First-principles data

Task: estimate the PET-OMAD-S+D3(BJ) (machine-learned potential) result for tetragonal ZnLiRbSe2 (space group I-4m2) (remark: without LO-TO splitting).
Answer: highest Γ-point phonon frequency 401 1/cm

Task: estimate the r2SCAN result for monoclinic Os2As3P (space group Pm).
Answer: phosphorus electric field gradient (V_zz) -7.16 ×10²¹ V/m² and quadrupole asymmetry parameter for phosphorus 0.04

Q: What does r2SCAN give for orthorhombic Sn6Fe6Tb (space group Cmcm)?
A: The shortest Fe–Fe distance is 2.70 angstrom, the Fe–Sn nearest-neighbor distance is 2.71 angstrom and the Tb–Sn nearest-neighbor distance is 3.02 angstrom.

Q: What does r²SCAN+U shifted to the HSE06 gap give for MgMnSiO4 (space group Pnma)?
A: The refractive index n (λ → ∞) is 1.70, the high-frequency relative permittivity is 2.89, the RI at 589 nm is 1.72, the static electronic birefringence is 0.004, the birefringence at 589 nm is 0.005 and the reciprocal dispersive power is 59.

Task: estimate the HSE06+SOC result for free holes in tetragonal Au2SrF12 (space group P-4m2) (remark: The holes are so heavy that they may hop rather than move in bands, which the calculation assumes).
Answer: Seebeck coefficient S at room temperature and doping concentration 1e+18 cm⁻³ 694 uV/K, Seebeck coefficient S at room temperature and doping concentration 1e+19 cm⁻³ 497 uV/K, Seebeck coefficient S at room temperature and doping concentration 1e+20 cm⁻³ 303 uV/K and Seebeck coefficient S at room temperature and doping concentration 1e+21 cm⁻³ 138 uV/K

Q: What does TASK give for tetragonal Al2Ga4P3As3 (space group P-4m2)?
A: The computed band gap is 2.12 eV.

Task: estimate the r²SCAN+rVV10 result for Tl4PoSe4 (space group C2/m).
Answer: formation energy -0.39 eV/atom

Q: What does vdW-DF-cx give for CaZnGe (space group P4/nmm)?
A: The formation energy is -0.55 eV/atom.

Q: What does r²SCAN+rVV10 give for C20H24Mo2N2O8 (space group P-1)?
A: The E_hull is 174 meV atom⁻¹, the E_coh is 4.95 eV/atom and the mass per unit volume is 1.90 g/cm^3.

Q: What does PBEsol give for calcite-type GaBO3 (space group R-3c)?
A: The unit cell dimension a is 4.588 angstrom and the cell length c is 14.196 angstrom.
Measurements on it find a = 4.571, c = 14.192 Å (single crystal, 293 K, single-crystal X-ray diffraction).

Q: What does r2SCAN give for Yb4Cu2Sn5 (space group Pmmn)?
A: The Yb 5d electron count per atom (filled states) is 1.8, the normalized first moment of the occupied Yb 5d projected density of states about E_F is -3.22 eV, the Yb 4f electron count per atom (filled states) is 13.7, the normalized first moment of the occupied Yb 4f projected density of states about E_F is -0.29 eV, the Cu 3d electron count per atom (filled states) is 9.7 and the normalized first moment of the occupied Cu 3d projected density of states about E_F is -3.33 eV.

Task: estimate the r²SCAN+rVV10 result for amorphous Se-As-In (15 at.% As and 9 at.% In, balance Se) (remark: a learned potential made the glass).
Answer: mass density ρ_m 4.636 g/cm^3, Young's modulus 17.601 GPa, mean number of nearest neighbours 2.513, mean bond length ⟨d⟩ 2.492 angstrom and formation energy relative to the pure elements -0.083 eV/atom

Task: estimate the r²SCAN+rVV10 result for cubic Rb2SeCl6 (space group Fm-3m).
Answer: mass-specific isochoric heat capacity at 298 K 0.463 kJ/(kg K)

Task: estimate the r²SCAN+rVV10 with HSE06 band edges result for a cobalt aluminide (110) [Pm-3m]/Ca3SiO(100) [Pnma] stack (remark: this method failed a lab check: a barrier's change between two metals on one substrate).
Answer: Φ_Bn 0.922 eV and Φ_Bp -0.368 eV

Task: estimate the r2SCAN result for hexagonal Al3CoSc8 (space group P63mc).
Answer: shear modulus 48.5 GPa, Young's modulus 119 GPa, Poisson's coefficient ν 0.22, mass per unit volume 3.34 g/cm^3, bulk modulus 71.0 GPa and universal anisotropy 0.07

Task: estimate the r²SCAN+rVV10 with HSE06 band edges result for Cmcm CaAg(111) on C2/m GaTe(20-1) (remark: this method failed a lab check: a barrier's change between two metals on one substrate).
Answer: Φ_Bn 0.48 eV and Φ_Bp 1.17 eV

Q: What does r2SCAN give for CaGeF4 (space group Amm2)?
A: The calcium electric field gradient (V_zz) is 0.56 ×10²¹ V/m², the quadrupole asymmetry parameter for calcium is 0.76, the size of the Ca NMR quadrupolar coupling C_Q is 0.549 MHz, the highest nuclear quadrupole resonance frequency of calcium is 0.110 MHz, the germanium electric field gradient (V_zz) is -2.12 ×10²¹ V/m² and the quadrupole asymmetry parameter for germanium is 0.50.

Q: What does r2SCAN give for the orthorhombic OsNbB(230) surface (space group Pbam)?
A: The surface energy is 3.42 J m⁻².

Q: What does r2SCAN give for orthorhombic Cu2SrBaO4 (space group Amm2)?
A: The m*_DOS (electrons) is 11 m_0, the N_c at room temperature is 9e+20 cm⁻³, the CB1–CB2 separation within the CBM spin channel is 0.27 eV, the hole effective mass m_h* is 0.89 m_0, the valence band DOS mass is 5.9 m_0 and the effective DOS N_v (T = 300 K) is 3.6e+20 cm⁻³.

Q: What does r2SCAN give for the hexagonal ZrSc6Y(10-11) surface (space group P-6m2) (terminated by 2 Sc over 2 Sc and YSc)?
A: The electron work function is 3.21 eV.

Task: estimate the HSE06 result for tetragonal Al4PAs2Sb (space group P-4m2).
Answer: formation energy -0.53 eV/atom

Q: What does r2SCAN give for tetragonal Zn4Pt3PdSr2 (space group P-4m2)?
A: The 400–700 nm absorption cross section per volume of a sphere in water in the small-particle limit is 21 μm²/μm³ and the 700–1350 nm absorption cross section per volume of a sphere in water in the small-particle limit is 5.2 μm²/μm³.

Task: estimate the LDA result for monoclinic Tl4SrBaS4 (space group P2/m).
Answer: electron effective mass m* 0.43 m_0

Task: estimate the r2SCAN result for cubic IrCr3N (space group Pm-3m).
Answer: Cr–N nearest-neighbor distance 1.94 angstrom and Cr–Ir nearest-neighbor distance 2.74 angstrom